BaCuSiTe$_{3}$ (Pc) / r2SCANh / volume 32.1 Å³/atom
Ca$_{2}$P$_{2}$O$_{7}$ (calcium diphosphate) (C2/m) / PET-OMat-S (machine-learned potential) / lowest optical phonon at the zone centre (negative if imaginary) 67.96 cm⁻¹
lanthanum molybdenum oxide La$_{2}$MoO$_{6}$ (I$\bar{4}$2m) / HSE / calculated least direct gap 5.15 eV / calculated band gap with spin-orbit coupling 5.01 eV; vs measured: band gap 3.65 eV (powder, absorption edge from reflection spectrum)
Rb3CaMn2Cl9 (P-3m1) / HSE / sizes of the largest moments within atomic spheres (Mn) 4.46 μB
gallium aluminum antimonide Ga$_{4}$AlSb$_{5}$ (Imm2) / r2SCAN+rVV10 / bulk modulus 56 GPa
rhombohedral chromium(III) chloride (R$\bar{3}$), 2D form, 2 layers thick / vdW-DF-cx / surface ionization energy 6.60 eV
zirconium niobium oxide Zr$_{3}$NbO (Pm$\bar{3}$m) / r²SCAN / net magnetic moment 0.00 μB/atom
Sr-Ir-Pt-Ga compound Sr$_{2}$Ir$_{3}$PtGa$_{4}$ (P$\bar{4}$m2) / r²SCAN / bulk modulus 123 GPa
indium rhodium fluoride InRhF$_{6}$ (R$\bar{3}$) / GGA-PBEsol / lowest optical phonon at the zone centre (negative if imaginary) 135.3 cm⁻¹ / mean electronic relative permittivity 3.352 / long-wavelength refractive index (mean over directions) 1.831
TaSe$_{3}$ (tantalum triselenide) (P2$_{1}$/m) / r2SCAN, from the optical spectrum / plasma energy of the free electrons 4.92 eV
YC$_{2}$/BP(110) interface / r²SCAN / interface energy 0.77 J/m²
potassium sodium plutonium fluoride K$_{2}$NaPuF$_{6}$ (P2$_{1}$/c) / r²SCAN / distance to the next valence band of its spin 0.00 eV
In0.0625Ga0.9375P/AlP on GaP(001) / HSE06 with spin–orbit coupling / electron barrier from the first layer into the second -0.585 eV / hole barrier from the first layer into the second 0.628 eV / calculated first layer's gap 2.161 eV / calculated second layer's gap 2.204 eV
Ta$_{2}$SbO$_{7}$ (C2/c) / r2SCAN+rVV10 / net magnetic moment 0.00 μB/atom
SrMn(PO4)2 (C2/m) / r2SCAN+U / electron mass (along b) 10 m_e / electron mass (at 41° from a) 16 m_e
barium neodymium molybdenum oxide Ba$_{2}$NdMoO$_{6}$ (P$\bar{1}$) / HSE / electronic permittivity 4.58 / refractive index 2.14 / birefringence 0.032 / reflectance below the gap 0.132 / electronic polarisability 20.4 Å³ per formula unit